First-principles data

Nb4O5 in #137 / r²SCAN / equilibrium volume at room temperature: 11.96 Å³/atom / crystal density (300 K): 6.97 g/cm³ / static bulk modulus B_0: 247 GPa / B(0 K): 242 GPa / B(300 K): 240 GPa / C_p(300 K): 175.5 J/(mol K); vs measured: volume 11.83 Å³/atom (diffraction)
a-SiAlOxNy (Si:Al = 73:27, O:N = 27:73) / r2SCAN+rVV10 (remark: a learned potential made the glass) / vibrational entropy (300 K): 1.32 k_B per atom / zero-point vibrational energy (ZPVE): 106 meV atom⁻¹
Ag2HgGeTe4 in #82 / r2SCAN+rVV10 / S_vib at 50 K: 96.0 J/(mol K) / S_vib at 100 K: 190.4 J/(mol K) / S_vib at 200 K: 313.6 J/(mol K) / S_vib at 298 K: 389.6 J/(mol K) / S_vib at 600 K: 527.2 J/(mol K) / S_vib at 1000 K: 628.8 J/(mol K)
ordered InSb0.25As0.75 in #215 / r2SCAN+rVV10 / S_vib at 50 K: 13.6 J/(mol K) / S_vib at 100 K: 32.8 J/(mol K) / S_vib at 200 K: 61.2 J/(mol K) / S_vib at 298 K: 79.8 J/(mol K) / S_vib at 600 K: 113.8 J/(mol K) / S_vib at 1000 K: 139.0 J/(mol K)
MgSi2Se5 in #12 / PET-MAD, harmonic, on a structure that the potential relaxed and DFT didn't / MLIP ratio of the top to the bottom of the first phonon gap (1 if gapless): 1.15 / E_ZP (ML potential): 38.0 meV atom⁻¹ / harmonic lattice entropy at 298 K from ML force field phonons: 265.6 J/(mol K)
Ti3PdAl2 in #65 / r²SCAN / E_above_hull: 1 meV atom⁻¹ / atomization energy per atom: 4.74 eV per atom / DOS at the Fermi level: 0.50 per eV per atom / bare Sommerfeld coefficient: 7.02 mJ/(mol K²) / ρ: 5.28 g/cm³
Ca3Ag2 in #71 / r²SCAN / E_above_hull: 46 meV atom⁻¹ / atomization energy per atom: 2.62 eV per atom / DOS at the Fermi level: 0.70 per eV per atom / bare Sommerfeld coefficient: 8.30 mJ/(mol K²) / ρ: 3.82 g/cm³
Ti3Ru2Ir in #139 / PBEsol+DMFT / electronic specific heat coefficient: 10.416 mJ/(mol K²)